Computed values

Task: estimate the r2SCAN+rVV10 result for orthorhombic TlIn3Br4 in #65.
Answer: electric field gradient Vzz at Tl -0.117 ×10²¹ V/m² and asymmetry parameter of the electric field gradient at Tl 0.32

Task: estimate the r2SCAN+rVV10 shifted to the HSE06 gap result for triclinic C15H14CoN2O4 in #2.
Answer: refractive index at 589 nm in a direction 43° from the a axis 1.57, refractive index for 589 nm light polarised at an angle of 40° to the b-axis 1.81 and index of refraction at 589 nm for light polarized 46° from the c-axis 2.04

Task: estimate the r2SCAN shifted to the HSE06 gap result for anatase-type SnO2 in I41/amd.
Answer: n(E ⊥ c) at 589 nm 1.88 and refractive index n in the crystallographic c direction at λ = 589 nm 1.92
Experiment gives SnO2 (cassiterite, P42/mnm) a refractive index of 1.997 (single crystal, at 589 nm, in the basal plane) and a refractive index of 2.097 (at 589 nm, along c).

Q: What does DFT-r2SCAN give for Ruddlesden–Popper K3Cd2F7 in I4/mmm?
A: The ΔEf is -2.72 eV per atom.

Q: What does DFT-HSE06 give for orthorhombic Nd2InNbO7 in #74 (remark: 4f levels left out)?
A: The calculated smallest direct gap is 4.40 eV and the calculated energy gap including spin-orbit interaction is 4.29 eV.

Task: estimate the DFT-r2SCAN result for tetragonal CuBe2GaS4 in #121 (calculated at 300 K).
Answer: Λ_median of heat-carrying phonons 170 nm, median heat-carrier speed 3.2 km/s and median τph (heat carriers) 54 ps

Task: estimate the DFT-r2SCAN result for tetragonal FeCo2Be3Si2 in #123.
Answer: magnetization M 0.00 Bohr magnetons per atom

Q: What does DFT-HSE06 give for a S monovacancy in monoclinic BiIn3S4 in #9 (position 4a, x/a = 0.37, y/b = 0.22, z/c = 0.07) (remark: further charges may be stable)?
A: The (2+/0) thermodynamic transition level above the valence band edge is 0.97 eV and the (2+/0) thermodynamic transition level below the conduction band edge is 0.23 eV.

Task: estimate the DFT-r2SCAN result for tetragonal ordered Hf0.5Ti0.5Pd2Zn in #123.
Answer: real part of the dielectric constant at a wavelength of 633 nm -1.9 and imaginary permittivity ε″ at 633 nm 13

Task: estimate the HSEsol result for orthorhombic CaMgMn2O4 in #31.
Answer: calculated smallest direct gap 3.01 eV, D_calc 3.70 g/cm3 and signed distance to the hull of all other phases (positive above) 77 meV atom⁻¹

Q: What does r2SCAN+rVV10 give for triclinic C8H7CuIN3 in #2?
A: The E_hull is 193 meV atom⁻¹, the cohesive energy of the solid is 4.94 eV per atom, the D_calc is 2.51 g/cm3 and the ΔHf (incl. SOC) is -0.035 eV per atom.

Q: What does DFT-r2SCAN give for tetragonal La8Zn in #139?
A: The real part of the dielectric constant at a wavelength of 633 nm is -20 and the imaginary permittivity ε″ at 633 nm is 23.

Task: estimate the r2SCAN+rVV10 result for tetragonal BaSnSb2 in #140.
Answer: unscreened free-electron (Drude) plasma energy 1.55 eV, lowest of the three principal unscreened plasma energies 1.44 eV, position of the lowest plasmon resonance 11.64 eV, interband absorption onset energy 0.79 eV, solar absorptance αs (opaque) 58 % and visible transmittance T_vis at a film thickness of 10 nm 24 %

Task: estimate the r2SCAN+rVV10 result for ScSbSe3 in P21/m (remark: without LO-TO splitting).
Answer: top zone-centre optical mode 268 1/cm

Task: estimate the DD-RSH-CAM result for Si on the Al site in rhombohedral ordered Ga0.25Al1.75O3 in #148 (6c lattice site at (0, 0, 0.35) in reduced coordinates) (remark: further charges may be stable).
Answer: (+/-) thermodynamic transition level above the valence band edge 8.24 eV and (+/-) thermodynamic transition level below the conduction band edge 1.15 eV

Q: What does DFT-PBEsol give for orthorhombic NbTi in #65?
A: The DOS near EF (about ±0.2 eV) is 1.663 states/eV per atom, the mean Fermi speed is 3.648 10⁵ m/s, the polarization-averaged intraband plasma energy is 6.754 eV and the ρ × λ (directional average) is 4.830 10⁻¹⁶ Ω m².

Q: What does DFT-HSE06 give for a neutral Nb monovacancy (next to 4 Cr and 4 Nb) in cubic Nb3Cr in #225 (32-atom simulation cell, Nb-rich chemical potentials) (remark: doubtful: it includes the strain energy of another functional's geometry)?
A: The E_form is 2.96 eV.

Q: What does DFT-r2SCAN give for Ba4AgSn3O12 in Im-3m?
A: The DOS at the Fermi level is 0.058 per eV per atom.

Task: estimate the PBE0 result for monoclinic Na2In2GeS6 in #9 (using the r2SCAN-rVV10 relaxed structure).
Answer: calculated band-gap energy 4.08 eV
As measured, Na2In2GeS6 (Cc) has a band gap of 3.17 eV (powder, 298 K, UV-vis diffuse reflectance).

Q: What does DFT-r2SCAN give for tetragonal Zr9Pt11 in #87?
A: The DOS at the Fermi level is 0.57 per eV per atom.

Task: estimate the DFT-r2SCAN result for the (001) surface of Hf2Zn3 in Cmcm (6.3 Å film).
Answer: E_surf 1.84 J/m2

Task: estimate the DFT-r2SCAN result for tetragonal La2ScSn2 in #127.
Answer: bare plasma frequency ωpl 2.06 eV, Fermi-surface rms average of vF 3.00 ×10⁵ m/s, ρ0λ product 37.4 ×10⁻¹⁶ Ω m², lowest Drude plasma frequency 1.50 eV, ωp,max 2.28 eV and ρλ product along the best axis 31.7 ×10⁻¹⁶ Ω m²

Task: estimate the DFT-r2SCAN result for rhombohedral Sr2Au9Bi in #166.
Answer: electric field gradient Vzz at Sr -0.50 ×10²¹ V/m², asymmetry parameter of the electric field gradient at Sr 0.00, absolute value of the nuclear quadrupole coupling constant of strontium 3.66 MHz, highest Sr NQR frequency 0.610 MHz, electric field gradient Vzz at Bi -65.0 ×10²¹ V/m² and asymmetry parameter of the electric field gradient at Bi 0.00

Q: What does r2SCAN+U give for monoclinic TlCa5Co2(SeO3)8 in #5?
A: The atomic volume is 16.3 Å³ per atom.